orthorhombic Fe$_{3}$CoB$_{2}$ [Fmm2] was studied in r²SCAN+rVV10, where its enthalpy of formation equals -0.25 eV/atom. orthorhombic YMg$_{3}$AsP$_{2}$ [Pnma] was studied in r²SCAN+rVV10, where its enthalpy of formation equals -1.03 eV/atom. monoclinic Sr$_{2}$Mg$_{2}$Bi$_{3}$ [C2/m] was studied in r²SCAN+rVV10, where its enthalpy of formation equals -0.82 eV/atom. In the lab, GeS2 (P21/c) shows a formation enthalpy of -125 kJ/mol (at 298 K, by fluorine bomb calorimetry). Within rev-vdW-DF2, GeS$_{2}$-II is found to have an enthalpy of formation of -0.41 eV/atom. tetragonal La$_{2}$Pt$_{3}$AuSi$_{4}$ [P$\bar{4}$m2] was studied in r2SCAN meta-GGA, where its enthalpy of formation equals -1.08 eV/atom. Rb2Mn(SeO4)2·6H2O [P21/c] was studied in r²SCAN+U, where its enthalpy of formation equals -1.27 eV/atom. rhombohedral Mg$_{5}$PbSSe$_{5}$ [R3] was studied in r2SCAN meta-GGA, where its enthalpy of formation equals -1.30 eV/atom. Measurements on Tl2S (R-3) find a formation enthalpy of -97.1 kJ/mol, or -0.335 eV/atom (298 K). trigonal Tl$_{2}$S [P$\bar{3}$m1] was studied in vdW-DF-cx, where its enthalpy of formation equals -0.32 eV/atom.